* orthorhombic Mg2HfZn6 in Immm, #71: r²SCAN reflectance at a wavelength of 450 nm 65 %, reflectance at a wavelength of 550 nm 67 %, reflectance at a wavelength of 633 nm 69 %, reflectance at a wavelength of 650 nm 69 %
* P2/c GdTaO4(001)/Pbca HfO2(010) heterojunction: r2SCAN+rVV10 with HSE06 band edges (remark: 4f levels left out) barrier height for holes going from GdTaO4 to HfO2 0.22 eV, barrier height for electrons going from HfO2 to GdTaO4 -0.18 eV
* Cu2Mg3Si4O14 in C2/c: r²SCAN electron effective mass m* 5.60 m₀
* tetragonal CrRh2Ni9 in P4/mmm, #123: GGA-PBEsol C44 147.3 GPa, Poisson's ratio (Hill) 0.304, aggregate compressional wave velocity VP 6.194 km/s, transverse wave speed cT in a polycrystalline solid 3.285 km/s, Debye temperature from elastic constants 491.2 K
* film of I4/mmm NbGa3(101) on Pm-3m Ca3SnO(100): r2SCAN+rVV10 with HSE06 band edges (remark: this method failed a lab check: a barrier's change between two metals on one substrate) n-type barrier height 0.681 eV, p-type barrier height -0.440 eV
* tetragonal Mg2TiIr5Si2 in P4/mbm, #127: r²SCAN imaginary part of the interband dielectric function at 0.5 eV 72, imaginary part of the interband dielectric function at 0.75 eV 35, imaginary part of the interband dielectric function at 1 eV 21, imaginary part of the interband dielectric function at 1.25 eV 17, imaginary part of the interband dielectric function at 1.5 eV 16, imaginary part of the interband dielectric function at 2 eV 19
* olivine-type MgAl2S4, electron carriers: HSE06+SOC Seebeck coefficient (1e+18 cm⁻³ doping, 600 K) -597 uV/K, Seebeck coefficient (1e+19 cm⁻³ doping, 600 K) -400 uV/K, Seebeck coefficient (1e+20 cm⁻³ doping, 600 K) -207 uV/K, Seebeck coefficient (1e+21 cm⁻³ doping, 600 K) -62 uV/K
* tetragonal K2NaMnCl6 in I4/m, #87: r2SCAN+U+rVV10 energy separation to the next valence band of the same spin 0.53 eV, energy offset to the valence-band maximum of the other spin channel 0.61 eV
* monoclinic Ga2GeTe4 in C2/m, #12: MACE-MPA-0 (machine-learned potential) modulus of rigidity (Hill average) 14.70 GPa, polycrystalline Young's modulus (Hill) 36.95 GPa, Poisson's ratio (Hill) 0.256, aggregate compressional wave velocity VP 2.818 km/s, transverse wave speed cT in a polycrystalline solid 1.613 km/s, Debye temperature from elastic constants 171.1 K
* MgCdZn2Se4 in I-42m: r2SCAN+rVV10 energy above hull (E_hull) 22 meV per atom, cohesion energy 3.11 eV atom⁻¹, crystal density 4.90 g cm⁻³
* monoclinic Cu3In2GaSe6 in C2, #5, copper-site vacancy (V_Cu), Wyckoff position 2a at (0, 0, 0), chemical potentials most favourable to the defect: r2SCAN with HSE06 band edges midgap formation energy -0.01 eV
* hexagonal Zr3In in P6_3/mmc, #194: TPSS atomic volume 22.1 Å³/atom; vs observed: Zr3In (Pm-3m): volume = 22.18 Å³/atom (diffraction)
* BaCeAcN3 in P21/m: r2SCAN shifted to the HSE06 gap calculated E_onset − Eg 0.32 eV, lowest photon energy with direct absorption coefficient α_dir ≥ 10 μm⁻¹ 2.36 eV, optical absorption coefficient for vertical transitions at a wavelength of 589 nm 0.48 per μm, ideal PCE at 0.5 μm absorber thickness (direct transitions only) 17.0 %
* tetragonal Cs2NbIBr5 in I4mm, #107: r2SCAN+rVV10 electron effective mass in the ab plane 1.7 m₀, electron effective mass along c 3.4 m₀
* a-Ga0.8Ta0.2O1.7/1L-WS2: r²SCAN (remark: a learned potential made the glass; this method failed its lab check) dielectric layer mass density 5.512 g cm⁻³, ε_inf (insulator) 3.398
* hexagonal Zr4C2SSe in P-6m2, #187: GGA-PBEsol bulk modulus B 174 GPa
* rhombohedral Y4InAl2N7 in R3m, #160: r²SCAN hole eff. mass (directional harmonic avg.) 0.698 m₀
* monoclinic Pd8AlSi2 in C2/m, #12: r²SCAN reflectance at a wavelength of 450 nm 52 %, reflectance at a wavelength of 550 nm 55 %, reflectance at a wavelength of 633 nm 55 %, reflectance at a wavelength of 650 nm 55 %
* alpha-Mg2V2O7 in P21/c, Pm on Mg's site, site 4e at 0.31 0.11 0.18: r2SCAN with HSE06 band edges (remark: further charges may be stable) ZPL energy for hole capture by the 0 charge state 3.71 eV, Franck-Condon shift dFC for capture of a hole by a center of charge 0 0.40 eV, average phonon energy for hole capture in charge state 0 89 meV, lower bound to the Huang-Rhys S factor for hole capture at a centre in charge state 0 4.5, ΔEb (classical, nonradiative hole capture, q = 0) 6.87 eV, free-to-bound emission peak (radiative hole capture, initial q = 0) 3.31 eV
* hexagonal La6PtSn2 in P-62m, #189: r²SCAN atomic volume 32.3 Å³/atom
* ZnGe4Se5 in R3m: HSE06 calculated energy band gap 0.97 eV
* triclinic Sn2VO3 in P-1, #2: r2SCAN+U+rVV10 crystal density 5.76 g cm⁻³, total DOS at the Fermi energy 0.143 per eV per atom
* monoclinic LaTaO4, magnesium in an interstitial position (Mg_i): the study of a defect (r2SCAN, against HSE06's band edges) E_form (mid-gap Fermi level, growth conditions favoring the defect) -1.06 eV, energy to form the interstitial from its elemental reservoir at a mid-gap Fermi level -2.35 eV
* P63/mmc BaNiO3(11-20) on Fm-3m CsF(100): r2SCAN+rVV10 work of separation (WoS) 0.727 J m-2, shortest distance across the interface 2.62 Å, potential step due to the interface dipole 1.96 eV